Computed values

* TlBiS$_2$ (thallium bismuth sulfide) (R-3m): DFT-PBEsol volume per atom 26.1 Å³/atom [experiment: volume 26.59 Å³/atom (295 K, diffraction)]
* Cd$_3$Pd$_2$ (P-3m1): DFT (LDA) volume per atom 18.3 Å³/atom
* Mn$_3$BeO$_4$ (P-43m): r²SCAN+U volume per atom 11.2 Å³/atom
* LiBiSe2 (Fd-3m): HSEsol volume per atom 23.4 Å³/atom
* Lu6TeO12 (R-3): DFT-r2SCAN volume per atom 12.8 Å³/atom
* InAlF6 (Imma): DFT-r2SCAN volume per atom 17.3 Å³/atom
* TaWRe$_2$Te$_8$ (Pm): PBE+D3(BJ) volume per atom 24.5 Å³/atom
* KB$_2$F$_7$ (C2): DFT-r2SCAN volume per atom 14.3 Å³/atom
* NiCoW$_2$Si$_2$ (Ama2): DFT-r2SCAN volume per atom 12.1 Å³/atom
* CuNa$_2$P (Cmcm): DFT-r2SCAN volume per atom 19.3 Å³/atom [experiment: volume 20.05 Å³/atom (diffraction)]
* TaRhO$_4$ (I4$_1$md): DFT-r2SCAN volume per atom 11.2 Å³/atom
* ReZrBa$_2$O$_6$ (P4/mmm): DFT-r2SCAN volume per atom 14.0 Å³/atom